Compound & Symmetry & System & Theory & Result & measured \\
\hline
double perovskite Ca$_{2}$FeOsO$_{6}$ & - & at T = 300 K & r2SCAN+U & lattice thermal conductivity κ$_{L}$ in the a direction 5.4 W m-1 K-1; lattice thermal conductivity along [010] 5.1 W m-1 K-1; lattice thermal conductivity κ$_{l}$ in the c direction 5.8 W m-1 K-1 & - \\
Sr2AgIn6 & C2/m & - & r2SCAN meta-GGA & L* value 85; a* value 1; yellowness (b*) -1; C*$_{ab}$ 2 & - \\
B$_{2}$S$_{3}$ & R$\bar{3}$c & - & r2SCAN+rVV10 & volume per atom 17.9 Å³ per atom & B2S3 (P21/c): volume 20.04 Å³/atom (diffraction) \\
NaFeCl$_{4}$ & P2$_{1}$2$_{1}$2$_{1}$ & - & r2SCAN+U+rVV10 & antiferromagnetic ordering temperature 12 K; molecular-field ordering temperature 17 K; paramagnetic Curie temperature θ$_{p}$ -11 K; energy span of the magnon dispersion 2.2 meV; largest spin-wave velocity 0.79 km/s; lowest magnon propagation speed 0.51 km/s & - \\
Cr$_{2}$CoRh & Pmmm & - & r2SCAN meta-GGA & calculated bandgap energy 0.00 eV & - \\
PdTl$_{2}$Cl$_{6}$(1 1 0) slab & Fm$\bar{3}$m & film 13.7 angstroms in thickness & optB88-vdW & surface energy γ 0.27 J/m^2 & - \\
Fe7Co & P2/m & - & r2SCAN meta-GGA & magnetic moment per atom 2.53 μ_B/atom & - \\
Sm$_{2}$Cu$_{2}$Tl(2 0 1) slab & P4/mbm & - & RPBE & E$_{ad}$ of H using RPBE -0.60 eV; OH adsorption energy (RPBE) -1.62 eV; H adsorption energy minus OH adsorption energy (RPBE) 1.02 eV & - \\